cubic ScRuRhGe (scandium ruthenium rhodium germanide) (F-43m); DFT-r2SCAN; energy above the convex hull: 0.0 meV/atom; energy of cohesion: 5.72 eV per atom; DOS(E<sub>F</sub>): 0.10 per eV per atom; bare electronic specific heat coefficient γ: 0.96 mJ/(mol K²); ρ: 9.13 g/cc
tetragonal Ca-Au-Ga-Al compound Ca<sub>2</sub>Au<sub>3</sub>GaAl<sub>4</sub> (P-4m2); DFT-r2SCAN; energy above the convex hull: 25 meV/atom; energy of cohesion: 3.80 eV per atom; DOS(E<sub>F</sub>): 0.41 per eV per atom; bare electronic specific heat coefficient γ: 9.6 mJ/(mol K²); ρ: 7.05 g/cc; formation energy with SOC: -0.659 eV per atom
orthorhombic BCLa (P2<sub>1</sub>2<sub>1</sub>2<sub>1</sub>); DFT-r2SCAN; energy above the convex hull: 0.0 meV/atom; energy of cohesion: 6.40 eV per atom; DOS(E<sub>F</sub>): 0.31 per eV per atom; bare electronic specific heat coefficient γ: 2.19 mJ/(mol K²); ρ: 5.71 g/cc
orthorhombic Sr-Rh-Cu compound Sr<sub>2</sub>RhCu<sub>3</sub> (Fmmm); DFT-r2SCAN; energy above the convex hull: 66 meV/atom; energy of cohesion: 3.54 eV per atom; DOS(E<sub>F</sub>): 0.41 per eV per atom; bare electronic specific heat coefficient γ: 5.82 mJ/(mol K²); ρ: 5.93 g/cc
Zr2Ir (I4/mcm); DFT-r2SCAN; energy above the convex hull: 33 meV/atom; energy of cohesion: 6.90 eV per atom; DOS(E<sub>F</sub>): 0.97 per eV per atom; bare electronic specific heat coefficient γ: 6.87 mJ/(mol K²); ρ: 10.19 g/cc; formation energy with SOC: -0.733 eV per atom [measured: Sommerfeld coefficient = 17.4 mJ/(mol K²) (by heat capacity, on a polycrystal)]
orthorhombic CuTa<sub>2</sub>Se<sub>5</sub> (copper tantalum selenide) (Cmcm); r2SCAN+rVV10; energy above the convex hull: 55 meV/atom; energy of cohesion: 5.03 eV per atom; DOS(E<sub>F</sub>): 0.47 per eV per atom; bare electronic specific heat coefficient γ: 8.88 mJ/(mol K²); ρ: 7.55 g/cc; formation energy with SOC: -0.737 eV per atom
monoclinic V-Pd-Al compound VPd<sub>8</sub>Al<sub>2</sub> (C2/m); DFT-r2SCAN; energy above the convex hull: 40 meV/atom; energy of cohesion: 4.59 eV per atom; DOS(E<sub>F</sub>): 0.44 per eV per atom; bare electronic specific heat coefficient γ: 11.3 mJ/(mol K²); ρ: 9.90 g/cc
tetragonal Mg-Fe-Rh compound MgFe<sub>4</sub>Rh<sub>5</sub> (P4/mmm); DFT-r2SCAN; energy above the convex hull: 5 meV/atom; energy of cohesion: 5.08 eV per atom; DOS(E<sub>F</sub>): 0.44 per eV per atom; bare electronic specific heat coefficient γ: 10.3 mJ/(mol K²); ρ: 9.24 g/cc
MgRhGe (Pnma); DFT-r2SCAN; energy above the convex hull: 0.0 meV/atom; energy of cohesion: 4.28 eV per atom; DOS(E<sub>F</sub>): 0.38 per eV per atom; bare electronic specific heat coefficient γ: 2.70 mJ/(mol K²); ρ: 6.81 g/cc
orthorhombic La<sub>2</sub>PSi (Cmcm); r2SCAN+rVV10; energy above the convex hull: 14 meV/atom; energy of cohesion: 5.51 eV per atom; DOS(E<sub>F</sub>): 0.42 per eV per atom; bare electronic specific heat coefficient γ: 4.00 mJ/(mol K²); ρ: 5.16 g/cc
orthorhombic Ba-Mg-Ag-Ga compound BaMgAgGa<sub>2</sub> (Imm2); DFT-r2SCAN; energy above the convex hull: 66 meV/atom; energy of cohesion: 2.82 eV per atom; DOS(E<sub>F</sub>): 0.50 per eV per atom; bare electronic specific heat coefficient γ: 5.85 mJ/(mol K²); ρ: 5.63 g/cc
orthorhombic Ba-Al-Sn compound Ba<sub>3</sub>Al<sub>2</sub>Sn<sub>2</sub> (Immm); DFT-r2SCAN; energy above the convex hull: 0.0 meV/atom; energy of cohesion: 3.47 eV per atom; DOS(E<sub>F</sub>): 0.35 per eV per atom; bare electronic specific heat coefficient γ: 5.74 mJ/(mol K²); ρ: 4.62 g/cc; formation energy with SOC: -0.642 eV per atom
monoclinic Ba<sub>4</sub>CeIr<sub>3</sub>O<sub>12</sub> (barium cerium iridium oxide) (C2/m); DFT-r2SCAN; energy above the convex hull: 0.0 meV/atom; energy of cohesion: 5.65 eV per atom; DOS(E<sub>F</sub>): 0.33 per eV per atom; bare electronic specific heat coefficient γ: 15.4 mJ/(mol K²); ρ: 8.18 g/cc; formation energy with SOC: -2.283 eV per atom
orthorhombic Y<sub>10</sub>NiSb<sub>5</sub> (yttrium nickel antimonide) (Pmc2<sub>1</sub>); r2SCAN+rVV10; energy above the convex hull: 7 meV/atom; energy of cohesion: 4.87 eV per atom; DOS(E<sub>F</sub>): 0.57 per eV per atom; bare electronic specific heat coefficient γ: 21.4 mJ/(mol K²); ρ: 5.93 g/cc; formation energy with SOC: -0.979 eV per atom
cubic Yb<sub>3</sub>GaC (ytterbium gallium carbide) (Pm-3m); DFT-r2SCAN; energy above the convex hull: 112 meV/atom; energy of cohesion: 3.60 eV per atom; DOS(E<sub>F</sub>): 2.21 per eV per atom; bare electronic specific heat coefficient γ: 26.05 mJ/(mol K²); ρ: 8.95 g/cc; formation energy with SOC: -0.359 eV per atom
monoclinic Tl<sub>2</sub>CeU<sub>2</sub>Se<sub>6</sub> (thallium cerium uranium selenide) (C2/m); r2SCAN+rVV10; energy above the convex hull: 40 meV/atom; energy of cohesion: 4.80 eV per atom; DOS(E<sub>F</sub>): 0.17 per eV per atom; bare electronic specific heat coefficient γ: 4.5 mJ/(mol K²); ρ: 6.95 g/cc; formation energy with SOC: -1.375 eV per atom
Ca2Cu4Si3P (P4mm); DFT-r2SCAN; energy above the convex hull: 15 meV/atom; energy of cohesion: 4.23 eV per atom; DOS(E<sub>F</sub>): 0.26 per eV per atom; bare electronic specific heat coefficient γ: 6.2 mJ/(mol K²); ρ: 4.72 g/cc
hexagonal Pd<sub>6</sub>Al<sub>2</sub>P (palladium aluminum phosphide) (P-62m); DFT-r2SCAN; energy above the convex hull: 6 meV/atom; energy of cohesion: 4.64 eV per atom; DOS(E<sub>F</sub>): 0.32 per eV per atom; bare electronic specific heat coefficient γ: 6.75 mJ/(mol K²); ρ: 9.27 g/cc
tetragonal Sc-Ti-Rh compound ScTi<sub>3</sub>Rh<sub>12</sub> (P4/mmm); DFT-r2SCAN; energy above the convex hull: 3 meV/atom; energy of cohesion: 5.87 eV per atom; DOS(E<sub>F</sub>): 0.95 per eV per atom; bare electronic specific heat coefficient γ: 35.8 mJ/(mol K²); ρ: 10.43 g/cc
cubic Sc-Mg-Ag compound ScMgAg<sub>2</sub> (Fm-3m); DFT-r2SCAN; energy above the convex hull: 0.0 meV/atom; energy of cohesion: 3.13 eV per atom; DOS(E<sub>F</sub>): 0.61 per eV per atom; bare electronic specific heat coefficient γ: 5.72 mJ/(mol K²); ρ: 6.26 g/cc
tetragonal Hf-Nb-Rh compound Hf<sub>5</sub>NbRh<sub>4</sub> (P4/mmm); DFT-r2SCAN; energy above the convex hull: 43 meV/atom; energy of cohesion: 6.72 eV per atom; DOS(E<sub>F</sub>): 0.72 per eV per atom; bare electronic specific heat coefficient γ: 17.1 mJ/(mol K²); ρ: 13.11 g/cc; formation energy with SOC: -0.728 eV per atom
SrZn2Ga5 (Immm); DFT-r2SCAN; energy above the convex hull: 88 meV/atom; energy of cohesion: 2.59 eV per atom; DOS(E<sub>F</sub>): 0.22 per eV per atom; bare electronic specific heat coefficient γ: 4.16 mJ/(mol K²); ρ: 6.07 g/cc
AgHg2InS4 (Cm); r2SCAN+rVV10; energy above the convex hull: 42 meV/atom; energy of cohesion: 2.81 eV per atom; DOS(E<sub>F</sub>): 0.003 per eV per atom; bare electronic specific heat coefficient γ: 0.064 mJ/(mol K²); ρ: 6.27 g/cc; formation energy with SOC: -0.361 eV per atom
orthorhombic Gd-Ir-Be compound Gd<sub>2</sub>Ir<sub>2</sub>Be (Immm); DFT-r2SCAN; energy above the convex hull: 0.0 meV/atom; energy of cohesion: 5.97 eV per atom; DOS(E<sub>F</sub>): 0.44 per eV per atom; bare electronic specific heat coefficient γ: 5.20 mJ/(mol K²); ρ: 12.32 g/cc; formation energy with SOC: -0.740 eV per atom
orthorhombic La<sub>4</sub>PtSe<sub>3</sub> (lanthanum platinum selenide) (Cmmm); r2SCAN+rVV10; energy above the convex hull: 26 meV/atom; energy of cohesion: 5.88 eV per atom; DOS(E<sub>F</sub>): 0.59 per eV per atom; bare electronic specific heat coefficient γ: 11.20 mJ/(mol K²); ρ: 7.26 g/cc; formation energy with SOC: -1.982 eV per atom
trigonal AgCrNpO<sub>6</sub> (silver chromium neptunium oxide) (P-31c); DFT-r2SCAN; energy above the convex hull: 112 meV/atom; energy of cohesion: 5.11 eV per atom; DOS(E<sub>F</sub>): 0.25 per eV per atom; bare electronic specific heat coefficient γ: 5.22 mJ/(mol K²); ρ: 7.28 g/cc; formation energy with SOC: -2.061 eV per atom
tetragonal Sr-Ca-Pd compound SrCaPd<sub>2</sub> (P4/mmm); DFT-r2SCAN; energy above the convex hull: 49 meV/atom; energy of cohesion: 3.61 eV per atom; DOS(E<sub>F</sub>): 0.34 per eV per atom; bare electronic specific heat coefficient γ: 3.24 mJ/(mol K²); ρ: 6.03 g/cc
LaRuGe3 (I4mm); DFT-r2SCAN; energy above the convex hull: 0.0 meV/atom; energy of cohesion: 5.03 eV per atom; DOS(E<sub>F</sub>): 0.39 per eV per atom; bare electronic specific heat coefficient γ: 4.55 mJ/(mol K²); ρ: 7.63 g/cc
cubic Y-Sc-Zn-Ga compound YScZnGa (F-43m); DFT-r2SCAN; energy above the convex hull: 55 meV/atom; energy of cohesion: 3.65 eV per atom; DOS(E<sub>F</sub>): 0.64 per eV per atom; bare electronic specific heat coefficient γ: 6.00 mJ/(mol K²); ρ: 5.43 g/cc
orthorhombic Ta-W compound TaW<sub>3</sub> (Cmmm); DFT-r2SCAN; energy above the convex hull: 38 meV/atom; energy of cohesion: 8.02 eV per atom; DOS(E<sub>F</sub>): 0.37 per eV per atom; bare electronic specific heat coefficient γ: 3.48 mJ/(mol K²); ρ: 18.62 g/cc; formation energy with SOC: -0.057 eV per atom
Sc6PdSi2 (P-62m); DFT-r2SCAN; energy above the convex hull: 69 meV/atom; energy of cohesion: 4.81 eV per atom; DOS(E<sub>F</sub>): 0.58 per eV per atom; bare electronic specific heat coefficient γ: 12.33 mJ/(mol K²); ρ: 3.89 g/cc
cubic La<sub>3</sub>Ir<sub>3</sub>Sb<sub>4</sub> (lanthanum iridium antimonide) (I-43d); DFT-r2SCAN; energy above the convex hull: 113 meV/atom; energy of cohesion: 5.23 eV per atom; DOS(E<sub>F</sub>): 0.70 per eV per atom; bare electronic specific heat coefficient γ: 16.4 mJ/(mol K²); ρ: 9.90 g/cc; formation energy with SOC: -0.882 eV per atom